{"compound": "Sr2PdCu2", "space_group": "C2/c, no. 15", "method": "r²SCAN", "E_form [eV/atom]": -0.21}
{"compound": "Ag2HgGeTe2S2", "space_group": "Fmm2, no. 42", "method": "HSE06 + spin-orbit coupling", "undoped c-axis Seebeck coefficient at room temperature [μV/K]": -724, "undoped c-axis Seebeck coefficient at 600 K [μV/K]": -391, "undoped c-axis Seebeck coefficient at 900 K [μV/K]": -291}
{"compound": "KAuHfTe3", "space_group": "P2_1/m, no. 11", "method": "r²SCAN+rVV10", "principal component of the electric field gradient at the potassium site [×10²¹ V/m²]": 0.62, "EFG asymmetry (K)": 0.74, "K quadrupolar coupling constant C_Q (absolute value) [MHz]": 0.910, "max. NQR freq. (K) [MHz]": 0.494, "principal component of the electric field gradient at the hafnium site [×10²¹ V/m²]": -11.1}
{"compound": "α-germanium(II) telluride", "system": "chlorine-for-tellurium substitution, growth conditions giving the lowest defect formation energy", "method": "r²SCAN+rVV10 with HSE06 band edges", "remark": "further charges may be stable", "midgap formation energy [eV]": 1.11}
{"compound": "Y6RhTe5", "space_group": "C2/m, no. 12", "method": "r²SCAN+rVV10", "elastic constant C46 [GPa]": 10.7}
{"compound": "Ca3Ag4In", "space_group": "P4/mmm", "method": "r²SCAN", "reflectivity (450 nm) [%]": 68, "reflectivity (550 nm) [%]": 70, "reflectivity (633 nm) [%]": 71, "reflectivity (650 nm) [%]": 73}
{"compound": "(112)-oriented Pt8In2P surface", "space_group": "P4/mmm, no. 123", "method": "r²SCAN", "work function [eV]": 5.01}
{"compound": "IrNi4", "system": "slab cut parallel to the (100) plane, t_film ≈ 8 Å, surface ∥ parent {310}_cubic, outermost Ni → Cu", "method": "r²SCAN", "density of states within about 0.2 eV of the Fermi energy [states/eV per atom]": 1.019, "DOS spin polarization near E_F [%]": -55.76, "highest spin moment of any atom [μB]": 0.915}
{"compound": "CsK2InCl6", "space_group": "R3, no. 146", "system": "+2% equibiaxial strain in (0001)", "method": "r²SCAN", "average volume per atom [Å³ per atom]": 35.1}
{"compound": "YAuSi", "space_group": "P63mc", "method": "HISS+SOC", "average volume per atom [Å³ per atom]": 20.4, "expt.": "volume = 20.03 Å³/atom (diffraction)"}
{"compound": "Ca2MgPt4Si3", "space_group": "P-4m2, no. 115", "method": "r²SCAN", "interband contribution to ε_2 at 0.5 eV": 70, "interband contribution to ε_2 at 0.75 eV": 59, "interband contribution to ε_2 at 1 eV": 36, "interband contribution to ε_2 at 1.25 eV": 24, "interband contribution to ε_2 at 1.5 eV": 19, "interband contribution to ε_2 at 2 eV": 11}
{"compound": "R-3 Mo3Te4(10-11) on Pmc21 AlGaN2(010) [wurtzite (10-10)]", "method": "r²SCAN+rVV10", "shortest interatomic distance across the interface [Å]": 2.65, "dipole potential step across the interface [eV]": -0.141}
{"compound": "La2CoInGa", "space_group": "P4/mmm", "method": "r²SCAN", "bare intraband plasma frequency ħω_p [eV]": 3.44, "lowest principal unscreened plasma frequency [eV]": 2.82, "lowest plasmon energy [eV]": 12.12, "−ε′/ε″ (633 nm)": 0.11, "opaque-surface solar absorptance α_sol [%]": 39, "light transmittance τ_v of a 10 nm layer [%]": 25}
{"compound": "Pd3Hg5Te", "space_group": "P-4m2, no. 115", "method": "r²SCAN+rVV10, quasi-harmonic to first order", "α_V/3 at room temperature (r2SCAN) [×10⁻⁶ K⁻¹]": 14.6, "mean α_L (r²SCAN, 300–1000 K) [×10⁻⁶ K⁻¹]": 14.9, "thermodynamic Gruneisen parameter γ_th at room temperature from the r2SCAN meta-GGA": 2.01, "(∂P/∂T)_V at room temperature (r2SCAN) [MPa/K]": 3.70}
{"compound": "ordered Hf0.5Zr0.5PdCuIn", "space_group": "P-4m2, no. 115", "method": "r²SCAN", "principal component of the electric field gradient at the hafnium site [×10²¹ V/m²]": 1.83, "EFG asymmetry (Hf)": 0.00, "Hf quadrupolar coupling constant C_Q (absolute value) [MHz]": 149, "max. NQR freq. (Hf) [MHz]": 32.0, "principal component of the electric field gradient at the zirconium site [×10²¹ V/m²]": -0.16, "EFG asymmetry (Zr)": 0.00}
{"compound": "CdZn3Te4", "space_group": "Pmm2", "method": "r²SCAN", "average volume per atom [Å³ per atom]": 30.1}
{"compound": "calcium dicarbide-II", "method": "HSE06", "average volume per atom [Å³ per atom]": 16.1, "expt.": "CaC2 (P-1): volume = 16.32 Å³/atom (diffraction)"}
{"compound": "Sn3TaC", "space_group": "Pm-3m, no. 221", "method": "LDA+SOC", "E_form [eV/atom]": 1.20}
{"compound": "Er2Co7B3", "space_group": "P6/mmm, no. 191", "method": "r²SCAN", "convex hull distance ΔE_hull [meV/atom]": 26, "ρ_calc [g/cm³]": 9.53, "total moment (4f moments not included) [μB per formula unit]": 5.68}
{"compound": "LaScTeO6", "space_group": "P-31c, no. 163", "system": "at 600 kelvin", "method": "r²SCAN", "phonon thermal conductivity in the a direction inside one 100 nm grain [W/(m K)]": 2.8, "lattice thermal conductivity κ_L of an individual 100 nm crystallite along the b axis [W/(m K)]": 2.8, "κ_L ∥ c (within one 100 nm grain) [W/(m K)]": 2.3}
{"compound": "K4UO5", "space_group": "P-1, no. 2", "method": "r²SCAN", "convex hull distance ΔE_hull [meV/atom]": 0.0, "cohesion energy [eV/atom]": 4.78, "ρ_calc [g/cm³]": 4.39, "spin-orbit-corrected formation energy per atom [eV/atom]": -2.496}
{"compound": "Ce2Cl5F2", "space_group": "Cmmm", "method": "r²SCAN+U", "occupation n_5d per Ce atom": 1.3, "occupied Ce 5d band centre relative to the VBM [eV]": -3.33, "occupation n_4f per Ce atom": 0.9, "occupied Ce 4f band centre relative to the VBM [eV]": -0.90, "occupation n_3p per Cl atom": 5.3, "occupied Cl 3p band centre relative to the VBM [eV]": -2.01}
{"compound": "MgCrRh2", "space_group": "P4/mmm, no. 123", "method": "r²SCAN", "remark": "metallic, and in good metals electrons carry most of the heat", "K/G": 2.01, "longitudinal speed of sound [km s⁻¹]": 5.58, "v_t [km s⁻¹]": 3.05, "average elastic wave velocity v_m [km s⁻¹]": 3.40, "Debye temperature [K]": 419, "κ_L,min [W/(m K)]": 1.1}
{"compound": "ordered In0.75Ga0.25P", "space_group": "P-43m, no. 215", "system": "hydrogen in an interstitial position", "method": "r²SCAN with HSE06 band edges", "(+1/−1) level relative to the valence band maximum [eV]": 1.26, "(+1/−1) level's depth below the conduction band minimum [eV]": 0.31}
{"compound": "Cu2NiO3", "space_group": "Pmmn, no. 59", "method": "r²SCAN+U", "elastic constant C11 [GPa]": 375, "elastic constant C12 [GPa]": 98.0, "elastic constant C13 [GPa]": 93.5, "elastic constant C22 [GPa]": 177, "elastic constant C23 [GPa]": 71.9, "elastic constant C33 [GPa]": 155}
{"compound": "ordered As2Te1.5S1.5", "space_group": "Cm, no. 8", "method": "HSE06+D3(BJ)", "remark": "doubtful: it includes the strain energy of another functional's geometry", "E_form [eV/atom]": -0.04}
{"compound": "Sc4IrAg3", "space_group": "P4/mmm, no. 123", "method": "r²SCAN", "average Bader charge of Sc [e]": 1.57, "average Bader charge of Ir [e]": -1.99, "average Bader charge of Ag [e]": -1.43}
{"compound": "C4H8Cl4O2Te", "space_group": "Cmcm, no. 63", "method": "r²SCAN+rVV10", "nearest-neighbour bond length d(C–H) [Å]": 1.09, "nearest-neighbour bond length d(C–O) [Å]": 1.44, "nearest-neighbour bond length d(Te–Cl) [Å]": 2.36}
{"compound": "strontium yttrate", "space_group": "Fd-3m, no. 227", "system": "nitrogen-for-oxygen substitution", "method": "r²SCAN with HSE06 band edges", "zero-phonon transition energy for electron capture by the q = 0 defect [eV]": 3.01, "⟨ħω⟩ (e⁻ capture, initial q = 0) [meV]": 45, "PL peak position for radiative electron capture by the 0 charge state [eV]": 1.95}
{"compound": "Sc6SiS5", "space_group": "C2/m", "method": "r²SCAN", "temperature coefficient of resistivity at room temperature [% per K]": 0.38, "resistivity ρ at T = 77 K [μΩ-cm]": 2.6, "lowest 8 nm nanowire resistivity among the three axes at room temperature [μΩ-cm]": 42, "current-weighted average electron MFP ⟨ℓ⟩ at room temperature [nm]": 6.1, "Drude momentum relaxation time at room temperature [fs]": 9.5, "κ_e (Wiedemann–Franz, 300 K) [W/(m K)]": 31}
{"compound": "Zr3Ru2", "space_group": "P4/mmm, no. 123", "method": "r²SCAN", "remark": "metallic, and in good metals electrons carry most of the heat", "K/G": 2.08, "longitudinal speed of sound [km s⁻¹]": 5.49, "v_t [km s⁻¹]": 2.97, "average elastic wave velocity v_m [km s⁻¹]": 3.31, "Debye temperature [K]": 373, "κ_L,min [W/(m K)]": 0.91}
{"compound": "HfSe", "space_group": "Pnma, no. 62", "method": "r²SCAN", "E_form [eV/atom]": -1.25}